Simulation summary

Task: estimate the DFT-LDA result for half-Heusler CoSbTi (+2.4% biaxial strain in the (001) plane, other dimensions held).
Answer: harmonic average of the effective mass of holes over crystal directions 0.765 m_0
Measurements on unstrained CoSbTi (half-Heusler C1b, F-43m) find a hole mass of 1.9 m_e (single crystal, heavy holes, ARPES).